Simulation summary

Compound	Space group	System	Method	Remark	Result	experiment
KAlSnS4	I-4, #82	-	r2SCAN+rVV10	-	ab-plane effective electron mass 0.90 mₑ; me* along c 0.86 mₑ	-
BaLi2O2	I41/amd, #141	-	MACE-MPA-0 (machine-learned potential)	-	cell volume per atom 16.3 Å³/atom	-
breathing pyrochlore CuInCr4S8	-	-	r²SCAN	-	largest sphere-integrated spin magnetisation 2.70 μB; energy of the most stable non-altermagnetic spin configuration with respect to the most stable altermagnetic one -27 meV per magnetic atom	ordered moment 2.54 μB (A-site ordered spinel (breathing pyrochlore), for Cr, 2 K, powder neutron diffraction)
Ba2Pd6ZnP	R-3m, #166	-	r²SCAN	-	volume-normalised absorption cross-section of a small spherical particle in water over 400–700 nm 19 μm²/μm³; volume-normalised absorption cross-section of a small spherical particle in water over 700–1350 nm 4.5 μm²/μm³	-
Ga2SiS(110)	I-42d, #122	t_film = 11.7 Å	GGA-PBEsol	-	calculated Eg (direct) 1.074 eV	-
Hg3PaS2Cl6	C2/m, #12	-	HSE	-	magnitude of the largest Pa magnetic moment within atomic spheres 0.90 μB	-
Ti2NiSi2	Immm, #71	-	r²SCAN	-	calculated band gap Eg 0.00 eV	-
double perovskite Ba2MoNiO6	-	neutral nickel antisite on the molybdenum site (NiMo), 40-site supercell, all Δμ = 0 relative to the elemental phases	r2SCAN+rVV10	not the ground state	formation enthalpy 8.66 eV	-
amorphous Ta54Al29Bi9Ti8 oxide	-	-	r2SCAN+rVV10	a learned potential made the glass	mass density (ρ) 6.557 g/cm3; Young's modulus 94.857 GPa; average cation coordination number 5.291; mean nearest-neighbour bond distance 1.958 Å; formation energy per atom -2.970 eV per atom	-
Ba2InSn3	Cm, #8	-	r²SCAN	-	N(EF) including spin-orbit coupling 0.43 per eV per atom	-
LiSeAsS	Cm	-	GGA-PBEsol	-	cell volume per atom 19.6 Å³/atom	-
Li2O2 (dilithium peroxide)	P-62m, #189	free holes	HSE06 with spin–orbit coupling	-	S (900 K, doping 1e+18 cm⁻³) 812 μV K⁻¹; S (900 K, doping 1e+19 cm⁻³) 614 μV K⁻¹; S (900 K, doping 1e+20 cm⁻³) 416 μV K⁻¹; S (900 K, doping 1e+21 cm⁻³) 225 μV K⁻¹	-